DFT results

AlB2-type VB2 [P6/mmm] by DFT (PBEsol) -> wavenumber of the lowest-lying optical phonon at the Brillouin zone centre (negative if imaginary) 486.0 cm^-1, average linear thermal expansion coefficient at 300 K 5.377 ppm/K, linear thermal expansivity normal to the c-axis at 300 K 3.418 ppm/K, CTE ∥ c at 300 K 9.293 ppm/K, heat-capacity-weighted average of the mode Grüneisen parameters at 300 K 1.463, heat capacity at 300 K under constant pressure 45.57 J/(mol K) [experimental value: linear thermal expansion coefficient = 7.6 10⁻⁶/K (300 to 1300 K), linear thermal expansion coefficient = 4.7 10⁻⁶/K (in the basal plane, 300 K, high-temperature X-ray powder diffraction), heat capacity = 46.98 J/(mol K) (298 K)]
defect chalcopyrite CdAl2Se4 by DFT (PBEsol) -> wavenumber of the lowest-lying optical phonon at the Brillouin zone centre (negative if imaginary) 64.78 cm^-1, average linear thermal expansion coefficient at 300 K 8.216 ppm/K, heat-capacity-weighted average of the mode Grüneisen parameters at 300 K 0.599, heat capacity at 300 K under constant pressure 161.21 J/(mol K), entropy at 298.15 K 243.53 J/(mol K)
Cs2PtC2 [P-3m1] by DFT (PBEsol) -> wavenumber of the lowest-lying optical phonon at the Brillouin zone centre (negative if imaginary) 26.61 cm^-1, average linear thermal expansion coefficient at 300 K 20.79 ppm/K, linear thermal expansivity normal to the c-axis at 300 K 34.67 ppm/K, CTE ∥ c at 300 K -6.979 ppm/K, heat-capacity-weighted average of the mode Grüneisen parameters at 300 K 1.364, heat capacity at 300 K under constant pressure 106.75 J/(mol K)
Sr2Si [Pnma] by PET-OMAD-S (machine-learned potential) -> wavenumber of the lowest-lying optical phonon at the Brillouin zone centre (negative if imaginary) 64.54 cm^-1, average linear thermal expansion coefficient at 300 K 16.13 ppm/K, heat-capacity-weighted average of the mode Grüneisen parameters at 300 K 1.111, heat capacity at 300 K under constant pressure 73.20 J/(mol K), entropy at 298.15 K 120.00 J/(mol K)